{"compound": "4H-GaSe", "system": "+1% uniaxial deformation along [1-100]", "experimental value": "GaSe (P63mc): band gap 3.5 eV (film, 1 layer, 77 K, scanning tunnelling spectroscopy)", "method": "vdW-DF-cx", "computed band gap [eV]": 0.81}
{"compound": "zincblende InP", "space_group": "F-43m, #216", "experimental value": "band gap 1.42 eV (Varshni fit to 0 K)", "method": "PBE0-1/3", "computed band gap [eV]": 2.53}
{"compound": "MnMgP(100)", "space_group": "P4/nmm, #129", "system": "film thickness 9.3 Å", "method": "hybrid DFT (HSE06)", "computed band gap [eV]": 0.00}
{"compound": "Y2La4Ca", "space_group": "R-3m, #166", "method": "DFT (r2SCAN)", "computed band gap [eV]": 0.00}
{"compound": "Ba3Sb2P", "space_group": "P-62m, #189", "method": "hybrid DFT (HSE06)", "computed band gap [eV]": 0.84}
{"compound": "CuCd2GaSe2S2", "space_group": "Cm", "method": "hybrid DFT (HSE06)", "computed band gap [eV]": 0.77}
{"compound": "YBi2S4Cl", "space_group": "C2/m, #12", "system": "under an applied pressure of 0.5 GPa", "method": "hybrid DFT (HSE06)", "computed band gap [eV]": 2.49}
{"compound": "RuOCl2", "space_group": "Immm, #71", "method": "HSE06+D3", "computed band gap [eV]": 2.09}
{"compound": "Ta2SrTl2O7", "space_group": "C2/m, #12", "method": "hybrid DFT (HSE06)", "computed band gap [eV]": 2.81}
{"compound": "SmCsO2", "space_group": "P6_3/mmc, #194", "method": "DFT (r2SCAN)", "remark": "4f levels left out", "computed band gap [eV]": 3.35}
{"compound": "UCa3O6", "space_group": "P2_1/c, #14", "method": "DFT (r2SCAN)", "computed band gap [eV]": 2.41}
{"compound": "LiYB4H16", "space_group": "P-42m, #111", "method": "hybrid DFT (HSE06)", "computed band gap [eV]": 6.95}
{"compound": "IrLaSb2", "space_group": "P4/nmm, #129", "method": "hybrid DFT (HSE06)", "computed band gap [eV]": 0.00}
{"compound": "perovskite RhEuO3", "method": "hybrid DFT (HSE06)", "computed band gap [eV]": 1.82}
{"compound": "Al2SSe2", "space_group": "I4_1md, #109", "system": "under an applied pressure of 2 GPa", "method": "DFT (r2SCAN)", "computed band gap [eV]": 2.98}
{"compound": "PdRh3B2", "space_group": "Pm, #6", "method": "DFT (r2SCAN)", "computed band gap [eV]": 0.00}